Computed values

| Crystal | Symmetry | System | Theory | Remark | Result | experimental value |
|---|---|---|---|---|---|---|
| K$_{2}$CrCl$_{2}$Br$_{2}$ | I4/mmm, tetragonal | - | r²SCAN | - | mass per unit volume 2.995 g/cc; mean nearest-neighbour (NN) spacing 2.759 Å; lattice constant a 4.957 Å; c-axis length 16.29 Å; average nearest-neighbor distance at the 6-coordinate Cr site 2.530 Å | - |
| SrMg$_{6}$Cu$_{6}$ | Immm, orthorhombic | - | r²SCAN | - | plasma frequency ω$_{p}$ 5.28 eV; Fermi velocity v$_{F}$ (rms) 6.63 ×10⁵ m/s; ρλ 12.8 ×10⁻¹⁶ Ω m²; smallest intraband plasma frequency 5.12 eV; largest principal value of ω$_{p}$ 5.43 eV; ρλ along the most favorable axis 12.4 ×10⁻¹⁶ Ω m² | - |
| AuSb2 on AlN(0001) | - | - | r²SCAN | - | interfacial energy 2.05 J/m² | - |
| GaAl$_{2}$N$_{3}$ | Immm, orthorhombic | uniaxial strain ∥ [010]: -1.6% | HSE06 | - | theoretical lowest direct bandgap 4.201 eV | GaAl2N3 (alloy, P63mc): band gap 4.87 eV (film, optical transmittance and reflectance) |
| TbOs$_{2}$Si$_{2}$ | I4/mmm, tetragonal | - | r²SCAN | - | density of states at the Fermi level with spin-orbit coupling 0.51 per eV per atom | - |
| RbLu(SO$_{4}$)$_{2}$ | P2/c, monoclinic | electrons | r2SCAN with spin–orbit coupling | - | thermoelectric power (TEP) at 600 K with doping of 1e+18 per cubic centimetre -510 uV/K; thermoelectric power (TEP) at 600 K with doping of 1e+19 per cubic centimetre -315 uV/K; thermoelectric power (TEP) at 600 K with doping of 1e+20 per cubic centimetre -146 uV/K; thermoelectric power (TEP) at 600 K with doping of 1e+21 per cubic centimetre -73 uV/K | - |
| tetragonal Nb2CoIrCu8 | P-4m2, tetragonal | using the Nb2CoIrNi8 cell parameters | r²SCAN | - | mean nearest-neighbour (NN) spacing 2.446 Å; average nearest-neighbor distance at the 6-coordinate Cu site 2.330 Å | - |
| Ru$_{2}$IrCuAl$_{2}$ | F222, orthorhombic | - | vdW-DF-cx | - | volume 14.3 A^3/atom | - |
| scandium monosulfide | P6$_{3}$/mmc, hexagonal | In replacing Sc, sublattice concentration 1/16 | r²SCAN | - | lattice constant a 3.670 Å; c-axis length 12.53 Å; mean distance between the dopant and its 6 nearest neighbours 2.790 Å; change in average atomic volume 2.929 % | - |
| Au$_{2}$In$_{2}$Ga | P2$_{1}$/m, monoclinic | - | r²SCAN | - | average Bader charge of Au -0.89 e; average Bader charge of In 0.65 e; average Bader charge of Ga 0.48 e | - |
| 4H-silicon carbide | P6$_{3}$mc, hexagonal | S replacing C complexed with a F interstitial defect | HSE06 | - | pairing energy (positive = bound) for $\mathrm{S_{C}}^{+2}$ + $\mathrm{F_{i}}^{+1}$ → ($\mathrm{S_{C}}$-$\mathrm{F_{i}}$)$^{+3}$ -0.52 eV; pairing energy (positive = bound) for $\mathrm{S_{C}}^{+2}$ + $\mathrm{F_{i}}^{-1}$ → ($\mathrm{S_{C}}$-$\mathrm{F_{i}}$)$^{+1}$ 1.23 eV; pairing energy (positive = bound) for $\mathrm{S_{C}}^{+1}$ + $\mathrm{F_{i}}^{-1}$ → ($\mathrm{S_{C}}$-$\mathrm{F_{i}}$)$^{0}$ 0.92 eV; pairing energy (positive = bound) for $\mathrm{S_{C}}^{0}$ + $\mathrm{F_{i}}^{-1}$ → ($\mathrm{S_{C}}$-$\mathrm{F_{i}}$)$^{-1}$ 0.56 eV | - |
| 15R-zinc(II) sulfide | - | - | r²SCAN | - | B/G ratio 2.21; speed of longitudinal sound waves 5.51 km s⁻¹; speed of sound (transverse waves) 2.93 km s⁻¹; mean sound velocity v$_{m}$ 3.27 km s⁻¹; Debye temp. 361 K; glass limit of κ$_{lat}$ 0.87 W/(m·K) | ZnS (F-43m): transverse speed of sound 2.78 km/s (from the shear modulus and density), Debye temperature 339 K (calorimetric, low-temperature heat capacity); ZnS (sphalerite, F-43m): longitudinal speed of sound 5.31 km/s |
| In$_{3}$C$_{2}$ | P$\bar{3}$m1, trigonal | - | r²SCAN | - | magnetic moment per atom 0.00 μB per atom | - |
| Zr$_{3}$C$_{2}$N | P$\bar{3}$m1, trigonal | - | HSEsol+SOC | - | density of states within about 0.2 eV of the Fermi energy 0.138 states/eV per atom | - |
| molybdenum disulfide (0001) (P6$_{3}$/mmc)/4H silicon carbide (0001)A junction | - | - | HSE06 | this method missed its lab check | ΔE$_{c}$ (MoS$_{2}$ relative to SiC) -1.31 eV | - |
| Ti$_{3}$SnB | P6$_{3}$/mmc, hexagonal | - | r²SCAN | - | N_3d(E$_{F}$) of Ti in states/(eV·Ti atom) 0.64; N_5s(E$_{F}$) of Sn in states/(eV·Sn atom) 0.007; N_5p(E$_{F}$) of Sn in states/(eV·Sn atom) 0.086; N_2p(E$_{F}$) of B in states/(eV·B atom) 0.053 | - |
| Sr$_{2}$MnHfO$_{6}$ | I4/m, tetragonal | - | HSE06 | - | theoretical band gap 3.46 eV | - |
| Na$_{2}$Y$_{2}$O(BO$_{3}$)$_{2}$ | P2$_{1}$/c, monoclinic | - | r²SCAN | - | magnetic moment per atom 0.00 μB per atom | - |
| Ag$_{3}$SbSe$_{3}$ | P2$_{1}$/c, monoclinic | - | r2SCAN shifted to the HSE06 gap | - | refractive index n (λ → ∞) 3.08; electronic dielectric constant 9.47; real refractive index (589 nm) 3.91; zero-frequency electronic birefringence Δn(0) 0.097; birefringence Δn at 589 nm 0.281; energy at which direct absorption first reaches 1 per micrometre 2.04 eV | - |
| dysprosium dihydride (111) (Fm$\bar{3}$m)/dysprosium(0001) (P6$_{3}$/mmc) stack | - | - | r2SCAN+rVV10 | - | W$_{sep}$ 2.06 J/m²; shortest distance across the interface 2.23 Å; work function difference (DyH$_{2}$ minus Dy) -0.358 eV | - |
| Zr2SiGeO8 | I-4m2 | - | rigid-ion Morse (force field) | - | volume 11.4 A^3/atom | - |
| GaAlB$_{2}$Sb$_{4}$ | Cm, monoclinic | - | r²SCAN | - | formation energy per atom 0.16 eV atom⁻¹ | - |
| NaTbO$_{2}$ | I4$_{1}$/amd, tetragonal | - | r²SCAN | - | average Bader charge of Na 0.85 e; average Bader charge of Tb 2.12 e; average Bader charge of O -1.48 e | - |
| Ni$_{3}$SnS$_{4}$ | C2, monoclinic | - | r²SCAN | - | formation energy per atom -0.39 eV atom⁻¹ | - |